Calculated properties

Calculations on BaSrMgBi2 (space group Cmc21) (at 600 K) with r2SCAN+rVV10 yield a lattice thermal conductivity of 0.75 W/(m K), an isotopically pure lattice thermal conductivity of 0.75 W/(m K), a lattice thermal conductivity in 100 nm grains of 0.62 W/(m K), a lattice thermal diffusivity of 0.68 mm²/s, an isochoric heat capacity of 1.11 MJ/(m³ K) and a heat capacity weighted anharmonic linewidth percent of frequency of 3.7.
Calculations on the P4/mmm PdHg(111)/Fm-3m PtSn2(110) interface with r2SCAN+rVV10 yield a work of separation of 1.89 J/m², a shortest distance across of 2.57 Å and a contact potential of 0.07 eV.
With r2SCAN+rVV10, we obtain for amorphous Zn53In34Al13 oxide (remark: a learned potential made the glass) a harmonic heat capacity (500 K) of 0.520 J/(g K) and a harmonic heat capacity (600 K) of 0.536 J/(g K).
Calculations on a Cmcm LaRh(001)/Pnma LaBO3(011) Schottky contact with r2SCAN+rVV10 with HSE06 band edges (remark: this method failed a lab check: a barrier's change between two metals on one substrate) yield an electron barrier of 2.11 eV and a hole barrier of 4.62 eV.
Calculations on the (100) surface of NdCrOSe2 (space group C2/m) (ending in half a plane of Se over O and, on the other side, ending in half a plane of Se over Se and 2 Cr) with DFT-r2SCAN yield a mean surface energy of 1.01 J/m² and a mean tensile surface stress averaged over directions of 0.7 N/m.
Calculations on TaIr3Ga2 (space group P4/mmm) (at 5 GPa) with DFT-PBEsol yield a volume of 14 Å³ per atom.
Calculations on UScK2S4 (space group P2/m) with DFT-r2SCAN yield a magnetisation of 0.17 T and a spin polarisation at Fermi level of 87 %.
Calculations on SiO2-B2O3-P2O5 glass (25.7 mol% B2O3 and 13.2 mol% P2O5, balance SiO2) with r2SCAN+rVV10 (remark: a learned potential made the glass) yield a Cahill-Pohl minimum thermal conductivity at 300 K of 0.94 W/(m K), a Cahill-Pohl minimum thermal conductivity at high temperature of 1.0 W/(m K), a longitudinal speed of sound of 4.98 km/s and a transverse speed of sound of 3.00 km/s.
With r2SCAN+rVV10, we obtain for the I41/amd ZrSiO4(100)/F-43m BAs(111)B interface a work of separation of 0.79 J/m², a shortest distance across of 1.35 Å and an interface dipole of -1.23 eV.
With GW (G0W0 from PBEsol), we obtain for PtRu (space group Pm-3m) a density of states within about 0.2 eV of the Fermi level of 1.489 states/eV per atom and a mean Fermi velocity of 3.666 10⁵ m/s.
Calculations on CrZr4 (space group R-3m) with MACE-MPA-0 (machine-learned potential) yield a shear modulus (Hill average) of 26.64 GPa, a Young's modulus (Hill average) of 72.83 GPa, an elastic constant C11 of 127.9 GPa, an elastic constant C12 of 81.44 GPa, an elastic constant C13 of 66.16 GPa and an elastic constant C33 of 137.6 GPa.
With DFT-r2SCAN, we obtain for the PtCo4(110) surface (space group I4/m) (terminated by Co over Co and Pt) an outer atoms move out from slab middle (Co) of -0.20 Å.
With DFT-r2SCAN, we obtain for Ga3B4N6As (space group R3m) a volume of 9 Å³ per atom.
With DFT-r2SCAN, we obtain for Pd3ZrMg2 (space group P4/mmm) a density of 7.67 g/cm³.
With DFT-PBEsol, we obtain for AlSiCN (space group P3m1) (-1.5% biaxial strain in the (11-20) plane) an energy relative to the unstrained cell of 7.028 meV/atom and a mean in-plane stress, positive in tension of -7.163 GPa.
With DFT-HSE06, we obtain for Cd_{Ag} (next to 8 Ag and 4 Sn) in SnGa2In2Ag7 (space group Cmmm) (1 in 14) a substitution energy of 0.1 eV.
Calculations on PtFeTa2 (space group P4/mmm) with DFT-r2SCAN yield a net moment of 0.0 μB per atom.
Calculations on AlB2-type CrB2 with r2SCAN+D4 yield a bulk modulus of 235 GPa. In the lab, CrB2 (P6/mmm) shows a bulk modulus of 228 GPa.
With r2SCAN+U, we obtain for MoScCa2O6 (space group P21/c) a rms displacement along one axis at 0 K (Ca) of 0.049 Å, a rms displacement along one axis at 0 K (Sc) of 0.040 Å, a rms displacement along one axis at 0 K (Mo) of 0.031 Å and a rms displacement along one axis at 0 K (O) of 0.057 Å.
Calculations on La2PdPt3Sb4 (space group P-4m2) with DFT-r2SCAN yield a states at the Fermi level per eV per atom of its element (La 5d) of 0.34, a states at the Fermi level per eV per atom of its element (La 4f) of 0.080, a states at the Fermi level per eV per atom of its element (Pd 4d) of 0.20, a states at the Fermi level per eV per atom of its element (Pt 5d) of 0.17, a states at the Fermi level per eV per atom of its element (Sb 5s) of 0.024 and a states at the Fermi level per eV per atom of its element (Sb 5p) of 0.22.
Calculations on PuCa3Br8 (space group R-3m) with r2SCAN+rVV10 yield an energy above hull of 23 meV/atom, a cohesive energy of 4.01 eV/atom, a density of 4.23 g/cm³ and a formation energy with spin-orbit coupling of -2.122 eV/atom.
With DFT-r2SCAN, we obtain for glassy Co69B16Fe15 (remark: a learned potential made the glass) a harmonic heat capacity (100 K) of 0.228 J/(g K), a harmonic heat capacity (150 K) of 0.320 J/(g K), a harmonic heat capacity (200 K) of 0.374 J/(g K), a harmonic heat capacity (250 K) of 0.408 J/(g K), a harmonic heat capacity (300 K) of 0.429 J/(g K) and a harmonic heat capacity (400 K) of 0.454 J/(g K).
Calculations on the Y_{Zr}-F_{O} complex in baddeleyite (ZrO2) with DFT-r2SCAN yield a lowest energy found relative to the nearest pair (charge 0, 4.91 Å apart) of 0.30 eV and a lowest energy found relative to the nearest pair (charge 0, 5.02 Å apart) of 0.30 eV.
With DFT-r2SCAN, we obtain for Al2AuBa2 (space group C2/c) an elastic constant (C46) of 1.3 GPa.